We ran r2SCAN on In5As3S3 (space group Pmm2, orthorhombic) and found that its volume is 28.6 Å³ per atom.
When In4AlN4As (space group Imm2, orthorhombic) is calculated with SevenNet-l3i5 (machine-learned potential), the volume is 17.0 Å³ per atom.
When Heusler Ni2MnSb (space group Fm-3m) is calculated with PBEsol, the volume is 13.3 Å³ per atom. When it is measured, the volume is 13.50 Å³/atom (diffraction).
We ran r2SCAN+U on Cs2LiPuCl6 (space group Fm-3m, cubic) and found that its volume is 30.0 Å³ per atom.